Laboratory data

Task: give the experimental result for MnTe (P63/mmc, 4 atoms per cell, polycrystal, 290 K, neutron powder diffraction).
Answer: unit cell volume 99.41 Å³

Q: What unit cell volume has been measured for NaSb3F10 (P63, 28 atoms per cell, diffraction)?
A: 451.8 Å³.

Task: give the experimental result for YMnO3 (hexagonal, P63cm, 30 atoms per cell).
Answer: unit cell volume 372.4 Å³

Task: give the experimental result for VSe (hexagonal, P63/mmc, 4 atoms per cell).
Answer: unit cell volume 66.73 Å³

Task: give the experimental result for CeNi5 (P6/mmm, Z = 1, powder X-ray diffraction).
Answer: unit cell volume 82.83 Å³

Task: give the experimental result for MgF2 (sellaite, rutile type, P42/mnm, Z = 2, 291 K, X-ray diffraction).
Answer: unit cell volume 65.13 Å³

Q: What unit cell volume has been measured for NaV2O5 (Pmn21, 16 atoms per cell, diffraction)?
A: 196 Å³.

Task: give the experimental result for AlAs (zincblende, F-43m, 8 atoms per cell, approximate).
Answer: unit cell volume 180.4 Å³

Task: give the experimental result for CeCu2Si2 (I4/mmm, Z = 2, 198 K, diffraction).
Answer: unit cell volume 165.9 Å³

Task: give the experimental result for MoSe2 (2H, P63/mmc, Z = 2, powder X-ray diffraction).
Answer: unit cell volume 121 Å³

Task: give the experimental result for Na2HfH6O6 (R-3, hexagonal axes, 45 atoms per cell, diffraction).
Answer: unit cell volume 443 Å³

Q: What unit cell volume has been measured for LiClO4(H2O)3 (LiClO4.3H2O type, P63mc, Z = 2)?
A: 279 Å³.